DFT results

PBEsol, harmonic predicts that orthorhombic lithium hexachloroindate (Li3InCl6) (Fmmm) has a PBEsol first phonon gap edge ratio (upper/lower, 1 if gapless) of 1, a PBEsol zero-point energy of 33.5 meV atom⁻¹, a phonon entropy at 298 K calculated with the PBEsol functional of 326 J/(mol K) and a harmonic C_v(298 K) from PBEsol of 232 J/(mol K).
PET-MAD, harmonic (on a structure that the potential relaxed and DFT didn't) gives Te11Cl2 (C2) an upper edge divided by lower edge of the lowest-frequency gap in the phonon spectrum computed with a machine-learning force field (1 without a gap) of 1.19, a zero-point vibrational energy (ZPVE) from a machine-learning interatomic potential of 17.9 meV atom⁻¹, a vibrational entropy at 298 K by a learned potential of 633 J/(mol K) and a harmonic heat capacity at 298 K by a learned potential of 317 J/(mol K).
PET-OMAD-S (machine-learned potential) gives 4H-ZnS (P63mc) (started as P63mc) a standard entropy at 298.15 K of 58.82 J/(mol K). Measurements on ZnS (cubic, F-43m) find a standard entropy of 57.7 J/(mol K) (298 K).
DFT (PBEsol) gives monoclinic Na3YLu2S6 (C2/m) a mean high-frequency relative permittivity of 5.470, an average linear thermal expansion coefficient at 300 K of 17.00 10⁻⁶/K, an average Grüneisen parameter at 300 K of 1.392, a Cp (300 K) of 284.8 J/(mol K), a standard entropy at 298.15 K of 376.1 J/(mol K) and an orientationally averaged refractive index in the long-wavelength limit of 2.339.
a learned potential, quasi-harmonic to first order, at constant pressure, on a structure that the potential relaxed and DFT didn't gives CsKTl2Pb2 (P4mm) a molar heat capacity C_p at 300 K using a machine-learning force field of 153.0 J/(mol K).
a learned potential, harmonic, at constant volume, on a structure that the potential relaxed and DFT didn't gives orthorhombic Cs2LiBiO4 (Cmc2_1) a harmonic heat capacity at 298 K by a learned potential of 168.8 J/(mol K).
PET-OMAD-S (machine-learned potential) gives cubic gallium monoarsenide (GaAs) an average linear thermal expansion coefficient at 300 K of 6.407 10⁻⁶/K, an average Grüneisen parameter at 300 K of 0.716, a Cp (300 K) of 46.88 J/(mol K) and a standard entropy at 298.15 K of 67.52 J/(mol K). Measurements on it find a linear thermal expansion coefficient of 5.8 10⁻⁶/K (undoped), a Grüneisen parameter of 0.75 (high-temperature value, thermal expansion), a heat capacity of 50 J/(mol K) (cubic) and a standard entropy of 15.34 cal/(mol K) (single crystal, 298 K).
self-consistent phonons (a learned potential corrected by r2SCAN+rVV10, on DFT's structure as the potential relaxed it when warm) gives orthorhombic Na2PdAs2 (Cmcm) (temperature: 600) a minimum static SCPH frequency in the supercell at 600 K with a machine-learned potential corrected to r2SCAN of 17 cm⁻¹, a SCPH static frequency of the lowest cell-doubling phonon at 600 K with an r2SCAN-corrected MLIP of 17 cm⁻¹, a static frequency of the lowest-lying zone-centre optic mode at 600 K by SCPH with an interatomic potential corrected to the r2SCAN level of 35 cm⁻¹, a σ^A (600 K, SCPH, r²SCAN+rVV10-corrected ML potential) of 0.40, a SCPH lattice vibrational free energy at 600 K (r2SCAN-corrected machine-learned force field) of -196.4 meV atom⁻¹ and a vibrational entropy at 600 K from SCPH with an r2SCAN-corrected machine-learning potential of 281.5 J/(mol K).
r2SCAN+rVV10, harmonic, at constant volume gives hexagonal Sr4NiPdCu2 (P-6m2) a constant-volume heat capacity at 298 K (r2SCAN, harmonic approximation) of 194.4 J/(mol K).
PET-MAD, harmonic (on a structure that the potential relaxed and DFT didn't) predicts that monoclinic vanadia (V2O5) (Cc) has an upper edge divided by lower edge of the lowest-frequency gap in the phonon spectrum computed with a machine-learning force field (1 without a gap) of 1.26, a zero-point vibrational energy (ZPVE) from a machine-learning interatomic potential of 73.1 meV atom⁻¹, a vibrational entropy at 298 K by a learned potential of 140.7 J/(mol K) and a harmonic heat capacity at 298 K by a learned potential of 128.1 J/(mol K). As measured, V2O5 (Pmmn) has a heat capacity of 127.7 J/(mol K) (298.15 K, evaluated compilation). As measured, V2O5 (orthorhombic, Pmmn) has a standard entropy of 131 J/(mol K) (298 K).
DFT (PBEsol) gives double perovskite cesium sodium yttrium fluoride (Cs2NaYF6) a lowest optical phonon frequency at Γ (imaginary shown as negative) of 65.22 cm⁻¹, an average linear thermal expansion coefficient at 300 K of 30.90 10⁻⁶/K, an average Grüneisen parameter at 300 K of 1.626, a Cp (300 K) of 239.5 J/(mol K) and a standard entropy at 298.15 K of 352.0 J/(mol K).
DFT (PBEsol) predicts that rock-salt strontium monoselenide (SrSe) has an average linear thermal expansion coefficient at 300 K of 14.44 10⁻⁶/K, an average Grüneisen parameter at 300 K of 1.457, a Cp (300 K) of 49.42 J/(mol K) and a standard entropy at 298.15 K of 81.20 J/(mol K).
a learned potential, harmonic, at constant volume, on a structure that the potential relaxed and DFT didn't gives cubic hafnium monohydride (HfH) (F-43m) (element: H) a harmonic heat capacity at 298 K by a learned potential of 26.8 J/(mol K).
PBEsol, quasi-harmonic to first order, at constant pressure, with the electrons' part, if any gives Y2Ru3Ge5 (Ibam) a constant-pressure heat capacity at 300 K calculated with PBEsol of 240 J/(mol K).
a learned potential, quasi-harmonic to first order, at constant pressure, on a structure that the potential relaxed and DFT didn't predicts that Zr3Nb2Al3B (P63/mcm) has a molar heat capacity C_p at 300 K using a machine-learning force field of 200.7 J/(mol K).
a learned potential, harmonic, on a structure that the potential relaxed and DFT didn't predicts that Pd2CuH2 (I4/mmm) (element: Pd) has an upper edge divided by lower edge of the lowest-frequency gap in the phonon spectrum computed with a machine-learning force field (1 without a gap) of 1.6, a zero-point vibrational energy (ZPVE) from a machine-learning interatomic potential of 57.5 meV atom⁻¹, a vibrational entropy at 298 K by a learned potential of 124.5 J/(mol K), a Pd phonon band center (MLIP) of 137 cm⁻¹ and a single-axis rms vibrational amplitude of palladium at 298 K with a machine learning interatomic potential of 0.081 Å.
DFT (PBEsol) gives tetragonal RhNiAl2 (P4/mmm) a lowest optical phonon frequency at Γ (imaginary shown as negative) of 154.5 cm⁻¹, an average linear thermal expansion coefficient at 300 K of 10.30 10⁻⁶/K, an average Grüneisen parameter at 300 K of 1.966, a Cp (300 K) of 91.80 J/(mol K) and a standard entropy at 298.15 K of 103.08 J/(mol K).
a learned potential, quasi-harmonic to first order, at constant pressure, on a structure that the potential relaxed and DFT didn't gives rhombohedral Rb5I3BrCl (R3m) a molar heat capacity C_p at 300 K using a machine-learning force field of 259 J/(mol K).
DFT (PBEsol) predicts that cubic MoNiAl2 (Fm-3m) has a lowest optical phonon frequency at Γ (imaginary shown as negative) of 183.5 cm⁻¹, an average linear thermal expansion coefficient at 300 K of 10.95 10⁻⁶/K, an average Grüneisen parameter at 300 K of 1.939, a Cp (300 K) of 93.52 J/(mol K) and a standard entropy at 298.15 K of 112.16 J/(mol K).
PET-OMAD-S (machine-learned potential) gives ZnO (F-43m) an average linear thermal expansion coefficient at 300 K of 3.398 10⁻⁶/K, an average Grüneisen parameter at 300 K of 0.513, a Cp (300 K) of 40.46 J/(mol K) and a standard entropy at 298.15 K of 45.74 J/(mol K). Experimentally, ZnO (P63mc) has a heat capacity of 41.06 J/(mol K) (298 K). Experimentally, ZnO (wurtzite, P63mc) has a Grüneisen parameter of 0.806 (single crystal, 293 K, ultrasonic pulse). Experimentally, ZnO (zincite, P63mc) has a linear thermal expansion coefficient of 4 10⁻⁶/K and a standard entropy of 43.9 J/(mol K) (298 K).
PET-OMAD-S (machine-learned potential) gives cubic NbV3Fe4Sb4 (P-43m) an average linear thermal expansion coefficient at 300 K of 7.403 10⁻⁶/K, an average Grüneisen parameter at 300 K of 1.524, a Cp (300 K) of 276.4 J/(mol K) and a standard entropy at 298.15 K of 340.6 J/(mol K).
DFT (PBEsol) predicts that orthorhombic TiCu (Pnma) has a lowest optical phonon frequency at Γ (imaginary shown as negative) of 53.10 cm⁻¹, an average linear thermal expansion coefficient at 300 K of 12.63 10⁻⁶/K, an average Grüneisen parameter at 300 K of 1.697, a Cp (300 K) of 49.32 J/(mol K) and a standard entropy at 298.15 K of 66.18 J/(mol K).
PET-OMat, quasi-harmonic to first order, at constant pressure (on a structure that the potential relaxed and DFT didn't) gives hexagonal manganous oxide (MnO) (P6_3/mmc) a molar heat capacity C_p at 300 K using a machine-learning force field of 44.4 J/(mol K). In experiments on MnO (manganosite, Fm-3m), the heat capacity is 45.44 J/(mol K) (298 K).
a learned potential, harmonic, on a structure that the potential relaxed and DFT didn't predicts that cubic CaAl (Pm-3m) has an upper edge divided by lower edge of the lowest-frequency gap in the phonon spectrum computed with a machine-learning force field (1 without a gap) of 1, a zero-point vibrational energy (ZPVE) from a machine-learning interatomic potential of 31.3 meV atom⁻¹ and a vibrational entropy at 298 K by a learned potential of 65.8 J/(mol K).
DFT (PBEsol) gives cubic MgZn3O4 (Pm-3m) an average linear thermal expansion coefficient at 300 K of 12.86 10⁻⁶/K, an average Grüneisen parameter at 300 K of 1.942, a Cp (300 K) of 170.88 J/(mol K) and a standard entropy at 298.15 K of 170.96 J/(mol K).
harmonic phonons (r2SCAN+U, with PBE+U's Born charges) predicts that trigonal NiAs2O6 (P-31m) has an average phonon frequency (r2SCAN+U) of 450 cm⁻¹, a maximum phonon frequency (r2SCAN+U) of 788 cm⁻¹, a zero-point energy (r2SCAN+U) of 83.7 meV atom⁻¹ and a C_V at 298 K (harmonic, r²SCAN+U) of 151.2 J/(mol K).
PET-OMAD-S (machine-learned potential) gives rutile tin(IV) oxide (SnO2) (P4_2/mnm) a lowest optical phonon frequency at Γ (imaginary shown as negative) of 54.51 cm⁻¹, an average linear thermal expansion coefficient at 300 K of 3.719 10⁻⁶/K, a basal-plane linear expansion coefficient α_⊥ at 300 K of 4.153 10⁻⁶/K, a c-axis coefficient of thermal expansion (CTE) at 300 K of 2.850 10⁻⁶/K, an average Grüneisen parameter at 300 K of 0.772 and a Cp (300 K) of 56.85 J/(mol K). In experiments on it, the linear thermal expansion coefficient is 4.2 10⁻⁶/K (ceramic, 298 to 773 K), the linear thermal expansion coefficient is 4.3 10⁻⁶/K (in the basal plane, 300 to 680 K), the linear thermal expansion coefficient is 3.92 10⁻⁶/K (cassiterite, single crystal, along c, 313 K), the Grüneisen parameter is 0.892 (rutile, 298 K, thermodynamic, from measured expansion, bulk modulus and heat capacity) and the heat capacity is 52.6 J/(mol K) (tetragonal, 298 K).
PBEsol, harmonic, at constant volume gives hexagonal ScAuGe (P-6m2) (element: Au) a harmonic C_v(298 K) from PBEsol of 71.1 J/(mol K).
PET-MAD, by thermodynamic integration predicts that monoclinic Zr2Ti5N8 (C2/m) has a melting temperature T_m calculated with a foundation potential of 2605 K, a heat of fusion by a universal potential of 494 kJ/mol and a relative volume change upon melting from a universal machine-learning interatomic potential of 10.0 %.
PBEsol, harmonic gives tetragonal hafnium diantimonide (HfSb2) (I4/mcm) (element: Sb) a PBEsol first phonon gap edge ratio (upper/lower, 1 if gapless) of 1, a PBEsol zero-point energy of 23.0 meV atom⁻¹, a phonon entropy at 298 K calculated with the PBEsol functional of 119.4 J/(mol K), a Sb-projected mean phonon frequency from PBEsol of 123 cm⁻¹, an average force constant of the Sb atoms from DFT-PBEsol of 121 N/m and a PBEsol rms displacement of Sb along one axis at 0 K of 0.0361 Å.
DFT (PBE) gives zinc-blende ZnSe (F-43m) an average linear thermal expansion coefficient at 300 K of 8.700 10⁻⁶/K, an average Grüneisen parameter at 300 K of 0.890, a Cp (300 K) of 47.90 J/(mol K) and a standard entropy at 298.15 K of 74.40 J/(mol K). Measurements on it find a linear thermal expansion coefficient of 7.7 10⁻⁶/K (zincblende, 300 K), a Grüneisen parameter of 0.75 (high-temperature value, thermal expansion), a heat capacity of 49 J/(mol K) (sphalerite) and a standard entropy of 68.1 J/(mol K) (α, 298.15 K, Knudsen effusion).
r2SCAN, harmonic gives Th3Pt3Sb4 (I-43d) (element: Sb) an upper edge divided by lower edge of the lowest-frequency gap in the r2SCAN phonon spectrum (set to 1 without a gap) of 1, an E_ZPE (r2SCAN) of 20.0 meV atom⁻¹, a vibrational entropy S_vib at 298 K (r2SCAN) of 432 J/(mol K), a mean vibration frequency of antimony atoms with the r²SCAN meta-GGA of 130 cm⁻¹, a r²SCAN average force constant of antimony of 128 N/m and a 1D u_rms(Sb) at 0 K (r2SCAN) of 0.0344 Å.